DFT results

r2SCAN+U shifted to the HSE06 gap run on monoclinic Na2CuCoF6 (space group P2_1/c) finished: refractive index at 589 nm (along b) = 1.49, refractive index at 589 nm (at 19° from a) = 1.50, refractive index at 589 nm (at 16° from c) = 1.53
r2SCAN+rVV10 shifted to the HSE06 gap run on C6H4N2O7 (space group P21) finished: refractive index at 589 nm (at 32° from c) = 1.80, refractive index at 589 nm (along b) = 1.93, refractive index at 589 nm (at 35° from a) = 2.58
r2SCAN shifted to the HSE06 gap run on RbNaRuO4 (space group P21/m) finished: refractive index at 589 nm (at 11° from b) = 1.88, refractive index at 589 nm (at 9° from c) = 1.90, refractive index at 589 nm (nearly perpendicular to the bc plane) = 1.98
r2SCAN+rVV10 shifted to the HSE06 gap run on monoclinic ordered Cs0.4Li0.6Br (space group C2/m) finished: refractive index at 589 nm (at 4° from c) = 1.73, refractive index at 589 nm (along b) = 1.73, refractive index at 589 nm (nearly perpendicular to the bc plane) = 1.74
r2SCAN shifted to the HSE06 gap run on rhombohedral ordered Cd0.5Zn0.5S (space group R3m) finished: refractive index at 589 nm (across c) = 2.42, refractive index at 589 nm (along c) = 2.46
r2SCAN shifted to the HSE06 gap run on monoclinic K2FeNp3O12 (space group C2/m) finished: refractive index at 589 nm (along b) = 2.13, refractive index at 589 nm (nearly perpendicular to the ab plane) = 2.14, refractive index at 589 nm (at 5° from a) = 2.16
r2SCAN shifted to the HSE06 gap run on KSmPdO3 (space group C2/m) finished: refractive index at 589 nm (at 3° from c) = 2.02, refractive index at 589 nm (nearly perpendicular to the bc plane) = 2.28, refractive index at 589 nm (along b) = 2.41
r2SCAN shifted to the HSE06 gap run on tetragonal PrSF (space group P4/nmm) finished: refractive index at 589 nm (across c) = 2.48, refractive index at 589 nm (along c) = 2.26; vs experiment: refractive index 2.1 (at 589 nm, middle principal value)
r2SCAN+U shifted to the HSE06 gap run on SrCo(PO4)2 (space group C2/m) finished: refractive index at 589 nm (along c) = 2.14, refractive index at 589 nm (along b) = 2.28, refractive index at 589 nm (perpendicular to the bc plane) = 2.78
r2SCAN+U shifted to the HSE06 gap run on orthorhombic NiMoO4 (space group Cmcm) finished: refractive index at 589 nm (along a) = 2.13, refractive index at 589 nm (along b) = 2.18, refractive index at 589 nm (along c) = 2.15
r2SCAN shifted to the HSE06 gap run on NbSeBr (space group R3m) finished: refractive index at 589 nm (across c) = 3.02, refractive index at 589 nm (along c) = 2.87
r2SCAN shifted to the HSE06 gap run on orthorhombic Li5NIBr (space group Imm2) finished: refractive index at 589 nm (along a) = 1.97, refractive index at 589 nm (along b) = 2.00, refractive index at 589 nm (along c) = 1.97
r2SCAN+U+rVV10 shifted to the HSE06 gap run on triclinic HgMnBr5 (space group P-1) finished: refractive index at 589 nm (at 15° from a) = 1.96, refractive index at 589 nm (at 8° from c) = 2.01, refractive index at 589 nm (nearly perpendicular to the ac plane) = 2.43
r2SCAN+U shifted to the HSE06 gap run on triclinic BiCoO(AsO4) (space group P-1) finished: refractive index at 589 nm (nearly perpendicular to the ab plane) = 2.07, refractive index at 589 nm (at 38° from b) = 2.10, refractive index at 589 nm (at 44° from a) = 2.12
r2SCAN+U+rVV10 shifted to the HSE06 gap run on trigonal RbSnVCl6 (space group P312) finished: refractive index at 589 nm (across c) = 1.15, refractive index at 589 nm (along c) = 1.81
r2SCAN+U+rVV10 shifted to the HSE06 gap run on monoclinic TlMn2InBr8 (space group C2/m) finished: refractive index at 589 nm (along b) = 2.01, refractive index at 589 nm (at 33° from a) = 2.03, refractive index at 589 nm (at 26° from c) = 2.10
r2SCAN shifted to the HSE06 gap run on trigonal SnB2O3F2 (space group P31m) finished: refractive index at 589 nm (across c) = 1.84, refractive index at 589 nm (along c) = 1.82
r2SCAN shifted to the HSE06 gap+SOC run on rhombohedral RbLi2BiCl6 (space group R-3) finished: refractive index at 589 nm (across c) = 1.87, refractive index at 589 nm (along c) = 1.81
r2SCAN+rVV10 shifted to the HSE06 gap run on Na3TmCl6 (space group R-3) finished: refractive index at 589 nm (across c) = 1.66, refractive index at 589 nm (along c) = 1.67
r2SCAN shifted to the HSE06 gap run on trigonal SrRuIrO6 (space group P312) finished: refractive index at 589 nm (across c) = 4.28, refractive index at 589 nm (along c) = 3.36
r2SCAN+rVV10 shifted to the HSE06 gap run on triclinic C10H23NOZn (space group P-1) finished: refractive index at 589 nm (at 30° from a) = 1.60, refractive index at 589 nm (at 22° from b) = 1.61, refractive index at 589 nm (at 46° from c) = 1.62
r2SCAN+rVV10 shifted to the HSE06 gap run on tetragonal CeTeCl (space group P4/nmm) finished: refractive index at 589 nm (across c) = 3.11, refractive index at 589 nm (along c) = 2.92
r2SCAN+rVV10 shifted to the HSE06 gap run on triclinic C14H12CuN2O8S2 (space group P-1) finished: refractive index at 589 nm (at 49° from a) = 1.56, refractive index at 589 nm (at 47° from a) = 1.90, refractive index at 589 nm (at 32° from b) = 1.91
r2SCAN shifted to the HSE06 gap run on orthorhombic FrCuInF6 (space group Imma) finished: refractive index at 589 nm (along a) = 1.52, refractive index at 589 nm (along b) = 1.47, refractive index at 589 nm (along c) = 1.48
r2SCAN shifted to the HSE06 gap run on trigonal K2Ca2Ge2O7 (space group P-31m) finished: refractive index at 589 nm (across c) = 1.74, refractive index at 589 nm (along c) = 1.70
r2SCAN+rVV10 shifted to the HSE06 gap run on C44H28LiN4 (space group P-1) finished: refractive index at 589 nm (at 33° from b) = 1.76, refractive index at 589 nm (at 47° from a) = 4.32, refractive index at 589 nm (at 17° from c) = 4.49
r2SCAN shifted to the HSE06 gap run on tetragonal KLi2BN2 (space group I4/mmm) finished: refractive index at 589 nm (across c) = 1.79, refractive index at 589 nm (along c) = 2.07
r2SCAN+U shifted to the HSE06 gap run on orthorhombic Nd2NiO4 (space group Cmce) finished: refractive index at 589 nm (along a) = 2.11, refractive index at 589 nm (along b) = 2.21, refractive index at 589 nm (along c) = 2.16
r2SCAN shifted to the HSE06 gap run on KNa2NpF6 (space group R3) finished: refractive index at 589 nm (across c) = 1.47, refractive index at 589 nm (along c) = 1.50
r2SCAN+rVV10 shifted to the HSE06 gap run on monoclinic RbFeSeS (space group C2/m) finished: refractive index at 589 nm (nearly perpendicular to the bc plane) = 2.41, refractive index at 589 nm (at 9° from c) = 2.96, refractive index at 589 nm (along b) = 3.02
r2SCAN+rVV10 shifted to the HSE06 gap run on triclinic Sc(NH3)3Cl3 (space group P-1) finished: refractive index at 589 nm (at 47° from a) = 1.68, refractive index at 589 nm (at 40° from c) = 1.69, refractive index at 589 nm (at 28° from b) = 1.70
r2SCAN shifted to the HSE06 gap run on monoclinic SrB2O4 (space group P2_1/c) finished: refractive index at 589 nm (perpendicular to the ab plane) = 1.68, refractive index at 589 nm (along b) = 1.69, refractive index at 589 nm (along a) = 1.70; vs experiment: SrB2O4 (Pbcn): refractive index 1.66 (powder, at 589 nm, greatest principal value, grain immersion)